* Ni₈Co₂Ir (#12), -2% strain applied along the [010] axis: DFT (PBEsol) average volume per atom 11 Å3/atom
* Ni₂MgCa₂ (#71): BEEF-vdW average volume per atom 22 Å3/atom
* Ta₆V₂HfC₆ (#71), ε_biax = -3.6% in the (010) plane: DFT (PBEsol) average volume per atom 12 Å3/atom
* PdCsTe (#12): r2SCAN+rVV10 average volume per atom 35 Å3/atom
* Mn₄Si₃ (#148), NSP calculation: r2SCAN meta-GGA average volume per atom 11 Å3/atom
* VMoSe4 (P-6m2): r2SCAN+rVV10 average volume per atom 21 Å3/atom
* Al₂PSb (#160), 4 GPa: DFT-LDA average volume per atom 23 Å3/atom
* AlAg₂Ba₂ (#71): DFT (PBEsol) average volume per atom 29 Å3/atom
* TiCoBi (F-43m): PET-OMat-S (machine-learned potential) average volume per atom 18 Å3/atom
* TlHg₂LiSe₄ (#121): SevenNet-0+D3(BJ) (machine-learned potential) average volume per atom 28 Å3/atom
* W₁₂GaY₁₁O₄₈ (#8): r2SCAN+U average volume per atom 13 Å3/atom
* Sn₂Cu₅Sc (#123): r2SCAN meta-GGA average volume per atom 15 Å3/atom
* zinc-blende HgSe (#216): N12-SX average volume per atom 30 Å3/atom [experimental value: volume 28.15 Å³/atom (diffraction)]
* AuCu3Sn4 (P-3m1), +1% uniaxial strain along [11-20]: DFT (PBEsol) average volume per atom 19 Å3/atom
* Ti3Ta2Nb2 (C2/m): r2SCAN meta-GGA average volume per atom 18 Å3/atom
* GaCoF6 (R-3), +0.75% uniaxial strain along [0001]: DFT (PBEsol) average volume per atom 12 Å3/atom